{"compound": "triclinic Sr2Sc2(B2O5)(BO3)2", "space_group": "P-1", "system": "interstitial H, at the allowed chemical potentials that minimize its formation energy", "method": "r²SCAN with HSE06 band edges", "E_f(q = +1, E_F = E_VBM) [eV]": -2.11, "E_f(q = -1, E_F = E_VBM) [eV]": 5.31}
{"compound": "Si2(CN2)N2", "space_group": "Aea2", "system": "interstitial W, in equilibrium with the phases into which the crystal would decompose", "method": "r²SCAN with HSE06 band edges", "remark": "further charges may be stable", "formation energy (E_F = E_g/2) [eV]": 4.96}
{"compound": "tetragonal SrMg2In4", "space_group": "I4/mmm", "method": "r2SCAN meta-GGA", "avg. Bader vol. (Sr) [Å^3]": 20.8, "avg. Bader vol. (Mg) [Å^3]": 9.3, "avg. Bader vol. (In) [Å^3]": 34.7}
{"compound": "monoclinic Rb2IF7", "space_group": "C2/c", "method": "HSE06 hybrid DFT", "computed minimum direct energy gap [eV]": 4.96, "computed E_g^SOC [eV]": 4.77, "computed smallest direct gap including spin–orbit coupling (SOC) [eV]": 4.77}
{"compound": "triclinic KTlRuO4", "space_group": "P-1", "method": "r²SCAN+rVV10", "V_zz at the Ru nucleus [×10²¹ V/m²]": -11.0, "electric field gradient asymmetry η at the ruthenium nucleus": 0.32, "abs(C_Q) for Ru [MHz]": 123, "highest zero-field quadrupole resonance frequency of the Ru nuclei [MHz]": 36.1}
{"compound": "tetragonal Nb5B2As", "space_group": "I4/mcm", "method": "r2SCAN meta-GGA", "4d-projected local density of states at the Fermi level per eV per niobium atom": 0.35, "2p-projected local density of states at the Fermi level per eV per boron atom": 0.052, "4s-projected local density of states at the Fermi level per eV per arsenic atom": 0.006, "4p-projected local density of states at the Fermi level per eV per arsenic atom": 0.024}
{"compound": "cubic RhPd7", "space_group": "Fm-3m", "method": "MACE-MPA-0 (machine-learned potential)", "lowest optical-branch frequency at the BZ center (negative for an imaginary mode) [cm-1]": 91.98}
{"compound": "tetragonal CaAgSeF", "space_group": "P4/nmm", "method": "r²SCAN+SOC", "Seebeck coefficient S_a of the undoped material at 900 K [uV/K]": -329, "intrinsic Seebeck coefficient along the c axis at 900 K [uV/K]": -895}
{"compound": "C13H5ClO9Ru3", "space_group": "P-1", "method": "r²SCAN+rVV10", "volume [Å³/atom]": 14}
{"compound": "cubic strontium molybdenum trioxide", "system": "(211) surface plane", "method": "r2SCAN meta-GGA", "specific surface energy [J m-2]": 1.5}
{"compound": "orthorhombic NiScAlO4", "space_group": "Imma", "system": "Ni_Sc + Sc_Ni antisite pair, charge: 0", "method": "r²SCAN+U", "site-exchange energy for two neighboring atoms [eV]": 0.12}
{"compound": "monoclinic CaPb2Te3", "space_group": "C2/m", "method": "PET-MAD-S 1.6 (machine-learned potential)", "G_VRH [GPa]": 21.70, "modulus of elasticity (Hill average) [GPa]": 54.90, "maximum phonon frequency at Γ (simulation cell) [cm-1]": 160.7, "ΔE relative to the Immm configuration [meV per atom]": 5.045, "Poisson's ratio ν_H in the Hill approximation": 0.265, "aggregate compressional wave velocity V_P [km/s]": 3.165}
{"compound": "orthorhombic SrCaHgAs2", "space_group": "Cmc21", "method": "r2SCAN meta-GGA", "r²SCAN bandgap excluding SOC [eV]": 0.54}
{"compound": "cubic Na4Al3Ge3O12Br", "space_group": "P-43n", "method": "r2SCAN meta-GGA", "remark": "signs depend on the cell's orientation", "r41 Pockels coefficient [pm/V]": -0.56}
{"compound": "tetragonal Li6FeO4", "space_group": "P42/nmc", "method": "r²SCAN+U", "avg. Bader vol. (Li) [Å^3]": 2.9, "avg. Bader vol. (Fe) [Å^3]": 12.5, "avg. Bader vol. (O) [Å^3]": 17.3}
{"compound": "tetragonal NaLi2VO4", "space_group": "I-42m", "method": "r2SCAN meta-GGA", "remark": "without LO-TO splitting", "maximum zone-center phonon frequency (no LO-TO splitting) [cm-1]": 839}
{"compound": "amorphous gallium-germanium-sulfur (14 at.% Ga, 11 at.% Ge and 75 at.% S)", "method": "r²SCAN+rVV10", "remark": "a learned potential made the glass; this method failed its lab check; its conductivities tend to be low", "Allen–Feldman thermal conductivity κ_AF at 300 K [W/mK]": 0.191, "coefficient of thermal diffusivity at 300 K [mm²/s]": 0.136}
{"compound": "orthorhombic Ba2ScBiPb2O9", "space_group": "Cmmm", "method": "HSE06 hybrid DFT", "computed energy gap [eV]": 2.2}
{"compound": "trigonal LiBaVCl6", "space_group": "P312", "method": "r²SCAN+SOC", "V orbital magnetic moment (spin quantization axis along c) [μ_B]": -0.021, "μ_orb of V (spins ∥ [1 −1 0]) [μ_B]": -0.037}
{"compound": "high quartz (silicon dioxide)", "system": "uniaxially strained by +2.4% along [0001]", "method": "G0W0+BSE", "binding energy E_b of the lowest-energy direct exciton [eV]": 1.141, "n at 589 nm including e–h interaction": 1.525, "experimental value": "unstrained SiO2 (high (β) quartz, P6222): refractive index = 1.54 (at 589 nm, mean index, high-temperature form); unstrained SiO2 (α-quartz, P3121): exciton binding energy = 0.6 eV (single crystal, approximate, absorption edge minus first exciton peak)"}
{"compound": "orthorhombic Ca5Sn2P6", "space_group": "Pbam", "method": "r2SCAN meta-GGA", "hull distance [meV per atom]": 14, "cohesive energy [eV/atom]": 3.87, "theoretical density [g cm⁻³]": 3.34, "ΔE_f with SOC [eV/atom]": -1.004}
{"compound": "rhombohedral BaSbO3", "space_group": "R-3", "system": "biaxially strained by -2.25% in the (11-20) plane", "method": "SevenNet-0 (machine-learned potential)", "remark": "without LO-TO splitting", "maximum zone-center phonon frequency (no LO-TO splitting) [cm-1]": 466, "experimental value": "unstrained BaSbO3 (breathing-distorted cubic perovskite, Fm-3m): highest zone-centre phonon = 672 cm⁻¹ (powder, Raman scattering)"}
{"compound": "rhombohedral Ni3(O2)4", "space_group": "R-3", "method": "r²SCAN+U", "elastic tensor component C11 [GPa]": 231, "elastic tensor component C12 [GPa]": 85.2, "elastic tensor component C13 [GPa]": 72.1, "elastic tensor component C33 [GPa]": 195, "elastic tensor component C44 [GPa]": 85.8, "elastic tensor component C14 [GPa]": 20.5}
{"compound": "monoclinic dimanganese nitride (Mn2N)", "space_group": "C2/m", "method": "r2SCAN meta-GGA", "elastic tensor component C11 [GPa]": 272, "elastic tensor component C12 [GPa]": 36.1, "elastic tensor component C13 [GPa]": 21.0, "elastic tensor component C22 [GPa]": 257, "elastic tensor component C23 [GPa]": 37.7, "elastic tensor component C33 [GPa]": 248}